compound & space group & system & method & remark & maximum zone-center phonon frequency (no LO-TO splitting) [1/cm] & measured \\
\hline
KBaAs & P$\bar{6}$2m & - & DFT (PBEsol) & without LO-TO splitting & 170 & - \\
C$_4$H$_6$FN$_3$Zn & I$\bar{4}$2d & - & r²SCAN+rVV10 & without LO-TO splitting & 3146 & - \\
YCu & P6$_3$/mmc & on the lattice of YPt & DFT (PBEsol) & without LO-TO splitting & 148 & - \\
Ba$_4$AsSe$_2$F & P2/m & - & HSE06 hybrid DFT & without LO-TO splitting & 159 & - \\
ordered YScSe$_{1.5}$S$_{0.5}$ & Pm & -3% biaxial strain in the (001) plane & PET-OMat-S (machine-learned potential) & without LO-TO splitting & 323 & - \\
ordered Cd$_{0.5}$Hg$_{0.5}$S & I$\bar{4}$2d & +1.5% biaxial strain in the (100) plane & DFT (PBEsol) & without LO-TO splitting & 282 & - \\
MnGe4Se5 & I4 & - & PET-OMat-S (machine-learned potential) & not the ground state; without LO-TO splitting & 163 & - \\
tetragonal AgInSe$_2$ & - & - & DFT-LDA & without LO-TO splitting & 213 & highest zone-centre phonon 219 cm⁻¹ (single crystal, polarised far-infrared reflectivity at room temperature) \\
Ba$_2$WO$_5$ & Pnma & - & HSE06 hybrid DFT & without LO-TO splitting & 864 & - \\
Ag5In & P-62m & - & DFT (PBEsol) & without LO-TO splitting & 170 & - \\
MgScPt & Cmcm & -4.5% biaxial strain in the (001) plane, other dimensions held & PET-OMat-S (machine-learned potential) & without LO-TO splitting & 397 & - \\
TiMn$_2$Ga & Fm$\bar{3}$m & +2.4% biaxial strain in the (001) plane, other dimensions held & DFT (PBEsol) & doubtful; without LO-TO splitting & 273 & - \\
ordered Mg$_{0.5}$Zn$_{0.5}$SiP$_2$ & I$\bar{4}$ & - & r2SCAN meta-GGA & without LO-TO splitting & 481 & - \\
Nb3Ru4In & R-3m & - & HSE12s & without LO-TO splitting & 222 & - \\
Mg2ScTaO6 & R3 & +1.5% biaxial strain in the (0001) plane & r2SCAN meta-GGA & without LO-TO splitting & 776 & - \\
KTaWO$_6$ & P3 & - & r²SCANh & without LO-TO splitting & 865 & - \\